Compound & Space group & System & Functional & Result & measured \\
\hline
Ni6MgSi4 & P-6m2 & - & r2SCAN & theoretical bandgap energy 0.00 eV & - \\
Al2RhPt & I-4m2 & - & PBEsol & lowest optical-branch frequency at the BZ center (negative for an imaginary mode) 110.4 cm-1 & - \\
BeTe(110)/K2HgO2(001) & - & - & r2SCAN+rVV10 & work of separation per unit area 0.174 J/m^2; d_min (film–substrate) 3.45 angstrom; interfacial dipole 0.491 eV & - \\
Ba2InUS6 & P21/c & - & r2SCAN+rVV10 & largest local spin moment inside an integration sphere 1.17 μB; average spin splitting in the highest 1 eV of occupied states 0.013 eV; average spin splitting in the lowest 1 eV of unoccupied states 0.009 eV; ΔE (lowest non-altermagnetic order minus lowest altermagnetic order) 0.1 meV per magnetic atom & - \\
ZnCs3F5 & I4/mcm & - & r2SCAN & electron mass m* in the basal (ab) plane 0.56 m_0; effective electron mass in the c direction 0.49 m_0 & - \\
Al3P2Sb & I-4m2 & +1% uniaxial strain along [001] & r2SCAN & mean strain normal to the load axis -0.317 % & - \\
altaite (lead(II) telluride) & - & bismuth atom occupying a lead lattice site (BiPb), in the growth that favours it most & r2SCAN+rVV10 with HSE06 band edges & formation energy (charge +1, Fermi level at VBM) -0.43 eV; formation energy (charge 0, Fermi level at VBM) 0.71 eV & - \\
Sc2HfO5 & C2/c & (10-1) surface & r2SCAN & surface ionization potential 6.91 eV & - \\
TiSnZr2Te8 & C2/m & - & rev-vdW-DF2 & electronic density of states near the Fermi level (within about 0.4 eV) 0.488 states/eV per atom; E_mix (ref. Zr3TiTe8 and Sn3TiTe8, both R-3m) 29.29 meV atom⁻¹ & - \\
RuAsTe & P21/c & neutral arsenic vacancy (VAs), As-rich & r2SCAN+rVV10 & ΔEf 4.17 eV & - \\
Hg3Zn3Se5Te & C2/m & - & r2SCAN & average of the 6 shortest interatomic distances from the Hg site 2.862 angstrom & - \\
GdN & Fm-3m & - & B3LYP & theoretical bandgap energy 0.62 eV & GdN (Fm-3m): band gap = 0.95 eV (film, 95 nm, optical absorption) \\